Calculated properties

| Formula | Symmetry | Case | Theory | Remark | Result | observed |
|---|---|---|---|---|---|---|
| Bi2Te3 on PbI2 | - | - | r²SCAN+rVV10 | - | binding energy 10.2 meV/Å²; spacing 3.73 Å | - |
| RuAsTe | P2_1/c | - | DFT (r2SCAN) | - | highest polar longitudinal frequency 317 cm-1 | - |
| Ca2CuGa | P2_1/m | - | DFT (r2SCAN) | - | energy of formation -0.31 eV per atom | - |
| Cr(110) on top of TiO2(110) (brookite structure) | - | - | r²SCAN+rVV10 with HSE06 band edges | - | electron barrier 0.303 eV | - |
| Bi2SbTe3 | P-3m1 | - | r²SCAN+rVV10 | - | sunlight absorbed by an opaque piece 37 %; daylight through a 10 nm film 6 %; width of hyperbolic range 0.00 eV; mean interband ε2 from 800 to 2500 nm 19 | - |
| K2ZnTe2 | Ibam | holes | r²SCAN + spin-orbit coupling | - | Seebeck coefficient at 600 K (doping 1e+18 per cm³) 669 μV/K; Seebeck coefficient at 600 K (doping 1e+19 per cm³) 471 μV/K; Seebeck coefficient at 600 K (doping 1e+20 per cm³) 278 μV/K; Seebeck coefficient at 600 K (doping 1e+21 per cm³) 105 μV/K | - |
| Cu3Re2O10 | R-3m | - | r²SCAN+U, by a search for non-collinear orders | - | net moment with spins free to turn 1.00 μB per formula unit | - |
| Fm-3m LaBi(100) on P-4m2 InGaP2(112) [zincblende (110)] | - | - | r²SCAN+rVV10 | this method failed a lab check: work of separation | work of separation 0.75 J/m² | - |
| RhPtZnAl | F-43m | - | DFT (r2SCAN) | - | plasma frequency 5.78 eV; rms Fermi velocity 5.56 ×10⁵ m/s; resistivity times mean free path 11.8 ×10⁻¹⁶ Ω m² | - |
| Mg2C | Fm-3m | - | DFT (r2SCAN) | - | static permittivity 15.1 | - |
| C28H20N2O4 | C2/c | at p = 3 GPa | DD-r²SCANH | - | theoretical band gap 1.99 eV | - |
| Nb2Fe2SnTe | P-4m2 | - | r²SCAN+rVV10 | - | volume 17.2 Å³ per atom | - |
| La3PdAg | P-1 | - | DFT (r2SCAN) | metallic, and in good metals electrons carry most of the heat | bulk over shear modulus 4.08; longitudinal sound speed 2.77 km/s; transverse sound speed 1.19 km/s; mean sound speed 1.34 km/s; Debye temperature 130 K; minimum lattice thermal conductivity 0.30 W/(m K) | - |
| C6H4N2O | P2_1/c | - | r²SCAN+rVV10 shifted to the HSE06 gap | - | refractive index at long wavelengths 1.94; electronic permittivity 3.75; refractive index at 589 nm 2.06; birefringence at long wavelengths 0.565; birefringence at 589 nm 0.702; Abbe number 8.6 | - |
| ZrTaB2 | Amm2 | - | DFT (r2SCAN) | - | mean interband ε2 from 800 to 2500 nm 15 | - |
| Cu3Zn(P2O7)2 | P2_1/c | - | DFT (r2SCAN) | - | bulk modulus 58 GPa | - |
| La2Ni2Zn | Immm | (100) surface, 6.5 Å slab | HSE12s+SOC | - | density of states within about 0.2 eV of the Fermi level 0.665 states/eV per atom | - |
| NbTe2 | P6_3/mmc | - | rVV10 | - | lowest optical phonon at the zone centre (negative if imaginary) 17.35 cm⁻¹ | - |
| MgZr2Pd2Zn2 | C2/m | - | DFT (r2SCAN) | - | field gradient Vzz (Zn) 1.68 ×10²¹ V/m²; field gradient's asymmetry (Zn) 0.38; quadrupole coupling size (Zn) 4.96 MHz; highest NQR line (Zn) 1.45 MHz | - |
| CaLaAuTe3 | P2_1/m | - | r²SCAN+rVV10 | - | gap slope with pressure -43.3 meV/GPa; theoretical gap slope with log volume 1.66 eV; theoretical least direct gap slope with log volume 1.45 eV; hydrostatic bulk modulus 38.5 GPa | - |
| C4H6FKN2O6S | P-1 | - | hybrid DFT (HSE06) | - | theoretical band gap 5.70 eV | - |
| ordered Sn0.25Si0.25Ge0.5 | P3m1 | ε_[1-100] = +4.5%, uniaxial | DFT-PBEsol | - | volume 25.4 Å³ per atom | - |
| zircon-type ErPO4 | - | evaluated at temperature T = 300 K | DFT (r2SCAN) | - | lattice thermal conductivity (a) 14 W/(m K); lattice thermal conductivity (b) 14 W/(m K); lattice thermal conductivity (c) 19 W/(m K) | thermal conductivity 12.01 W/(m K) (polycrystal, 98% dense, 293 K, from thermal diffusivity and specific heat) |
| Sr2C3 | Fdd2 | - | r²SCAN + spin-orbit coupling | The undoped crystal's own electrons and holes change the coefficient by 10 μV/K or more up to 10¹⁸ per cm³ at 900 K, and the second set's often at heavier doping and lower temperature too. Those values hang on the gap, and on giving electrons and holes the same relaxation time. r2SCAN usually makes a gap too narrow. HSE06 gives these bands a gap of 1.70 eV | undoped Seebeck coefficient (a, 900 K) -306 μV/K; undoped Seebeck coefficient (b, 900 K) -465 μV/K; undoped Seebeck coefficient (c, 900 K) 118 μV/K | - |
| ZnInGeAs3 | Cm | holes | HSE06 + spin-orbit coupling | - | highest power factor over relaxation time (with a coefficient of at least 100 microvolt per K, 300 K) 4.4 ×10¹⁰ W/(m K² s); highest power factor over relaxation time (with a coefficient of at least 100 microvolt per K, 600 K) 19 ×10¹⁰ W/(m K² s); highest power factor over relaxation time (with a coefficient of at least 100 microvolt per K, 900 K) 41 ×10¹⁰ W/(m K² s) | - |
| tetragonal YC2 | I4/mmm | +2% uniaxial strain along [110] | DFT (r2SCAN) | - | lattice constant a 3.706 Å; lattice constant c 6.179 Å; density 4.421 g/cm³; mean distance to the nearest neighbour 1.676 Å; shortest distance from Y to its first shell of neighbours 2.443 Å; longest distance from Y to its first shell of neighbours 2.729 Å | unstrained YC2 (CaC2 type, I4/mmm): a = 3.664, c = 6.169 Å (297 K, neutron diffraction), density 4.528 g/cm³ |
| CuZnSeS | R3m | - | DFT (r2SCAN) | - | nearest neighbours (Cu–S) 2.28 Å; nearest neighbours (Zn–S) 2.30 Å; nearest neighbours (Zn–Se) 2.40 Å | - |
| GaNbO4 | C2/m | H_i defect, optimal growth conditions for forming the defect | r²SCAN with HSE06 band edges | further charges may be stable | formation energy with Fermi level at valence band top (charge +1) -2.46 eV; formation energy with Fermi level at valence band top (charge 0) 1.80 eV; formation energy with Fermi level at valence band top (charge -1) 5.99 eV | - |
| P3_221 SiO2(01-11)/I4/mmm Ca4P2O(001) | - | - | r²SCAN+rVV10 | - | shortest distance across 2.09 Å | - |
| Ti5VRu6 | Immm | - | DFT (r2SCAN) | - | absorption of a small sphere in water (400 to 700 nm) 6.3 μm²/μm³; absorption of a small sphere in water (700 to 1350 nm) 2.8 μm²/μm³ | - |
| RbBS3 | P2_1/c | (001) surface, 8.4 Å slab | DFT (r2SCAN) | - | surface energy 0.28 J/m² | - |
| MgBe2Se3 | Cc | - | DFT (r2SCAN) | signs depend on the cell's orientation | Pockels coefficient (r33) -0.75 pm/V; Pockels coefficient (r11) 0.28 pm/V; Pockels coefficient (r21) -0.22 pm/V; Pockels coefficient (r62) -0.19 pm/V; Pockels coefficient (r42) 0.11 pm/V; Pockels coefficient (r51) 0.10 pm/V | - |